Calculated properties

Q: What does PET-OMAD-S (machine-learned potential) give for pyrite-type SiO2 (Pa-3) (remark: without LO-TO splitting)?
A: The top zone-centre optical mode is 806 cm⁻¹.
Experimentally, SiO2 (rutile (stishovite), P42/mnm) has a highest zone-centre phonon of 967 cm⁻¹ (Raman scattering).

Task: estimate the MACE-MPA-0 (machine-learned potential) result for cubic MnFeNiGa (F-43m) (10 GPa) (remark: without LO-TO splitting).
Answer: top zone-centre optical mode 260 cm⁻¹

Task: estimate the PET-OMat-S (machine-learned potential) result for Rh4Ni (R-3m) (remark: without LO-TO splitting).
Answer: top zone-centre optical mode 253 cm⁻¹

Q: What does HSE06+D3(BJ) give for trigonal In2Ga6Se7S (P3m1) (biaxial ε_∥ = -0.5%, (0001) plane) (remark: without LO-TO splitting)?
A: The top zone-centre optical mode is 332 cm⁻¹.

Q: What does GFN1-xTB (tight binding) give for GaAl2As3 (C2221) (remark: without LO-TO splitting)?
A: The top zone-centre optical mode is 351 cm⁻¹.

Task: estimate the MACE-MPA-0 (machine-learned potential) result for trigonal LaScGeN2O2 (P3m1) (remark: without LO-TO splitting).
Answer: top zone-centre optical mode 948 cm⁻¹

Q: What does PBEsol give for L12 NbRu3 (-1% axial strain in the [001] direction) (remark: without LO-TO splitting)?
A: The top zone-centre optical mode is 214 cm⁻¹.

Q: What does r²SCAN give for tetragonal Ba2CuWO6 (I4/mmm) (remark: without LO-TO splitting)?
A: The top zone-centre optical mode is 820 cm⁻¹.
In experiments on Ba2CuWO6 (I4/m), the highest zone-centre phonon is 836.5 cm⁻¹ (polycrystal, 295 K, Raman).

Q: What does r²SCAN give for BaCu8P4 (I4/m) (remark: without LO-TO splitting)?
A: The top zone-centre optical mode is 361 cm⁻¹.

Q: What does SevenNet-l3i5 (machine-learned potential) give for cubic Sr2UZnO6 (Fm-3m) (remark: without LO-TO splitting)?
A: The top zone-centre optical mode is 739 cm⁻¹.

Q: What does r²SCAN give for triclinic ZnTlAlSe3Te (P1) (remark: without LO-TO splitting)?
A: The top zone-centre optical mode is 349 cm⁻¹.

Task: estimate the r2SCAN+rVV10 result for hexagonal CaSn2P2 (P6_3/mmc) (remark: has imaginary modes; without LO-TO splitting).
Answer: top zone-centre optical mode 332 cm⁻¹